crystal, space group, system, functional, remark, E_f [eV/atom], measured
Sr2Au2Zn3, C2/m, -, r2SCAN, -, -0.5, -
tetragonal La2O2ICl, #99, -, r2SCAN, -, -3.3, -
CoAlSi, P4/nmm, -, PET-OMat-S (machine-learned potential), -, -0.5, -
orthorhombic Hf6IrN4, #63, -, r2SCAN, -, -1.6, -
orthorhombic SrAg2GeS4, #31, -, r²SCAN+rVV10, -, -0.8, -
rock-salt HgS, #225, -, r2SCAN, -, -0.1, "HgS (red, P3121): formation enthalpy -13.9 kcal/mol (298 K)"
tetragonal Ag2Pd3Zn, #123, -, HSE06, -, -0.4, -
pyrite-type NiSe2, #205, -, revTPSS, -, -0.2, "formation enthalpy -108.9 kJ/mol (298 K, quoted from Gmelin's Handbook of Inorganic Chemistry)"
monoclinic MgAg2MnO4, #10, -, LDA, doubtful: it includes the strain energy of another functional's geometry, -1.7, -
monoclinic K3Ce2ThS6, #12, -, r²SCAN+rVV10, -, -2.1, -
cubic Ba2Sr6PdPt, #225, -, r2SCAN, -, -0.4, -
hexagonal ErPtSn, #189, -, r2SCAN, -, -1.2, -
W2SiGe, P2/m, -, r²SCAN+SOC, -, 0.4, -
trigonal Ga5In3N6As2, #156, -, r²SCAN-L, doubtful: it includes the strain energy of another functional's geometry, -0.2, -
orthorhombic RbLi(NH2)2, #62, -, r²SCAN+rVV10, -, -0.5, -
Mg2SnGeSe6, R3, -, MS2, doubtful: it includes the strain energy of another functional's geometry, -0.6, -
monoclinic Pd2Co3In2, #12, -, MACE-MPA-0 (machine-learned potential), -, 0.0, -
hexagonal CoPt5, #189, -, r2SCAN, "doubtful: the run may have ended in a false, metastable or unconverged electronic or spin state", 0.0, -
tetragonal MoCoGa, #107, -, vdW-DF2, doubtful: it includes the strain energy of another functional's geometry, 0.1, -
tetragonal Nb4Cr2IrRh, #123, "superlattice, 2/2 stacking", r2SCAN, -, -0.2, -
rhombohedral Zr8SiC3, #166, -, r²SCAN+rVV10, -, -0.6, -
tetragonal Mg4Pd3Zn, #123, -, r2SCAN, -, -0.6, -
tetragonal Rb2Li2HgCdS4, #115, -, r2SCAN, -, -1.1, -
tetragonal YPd7P2, #139, -, r2SCAN, -, -0.7, -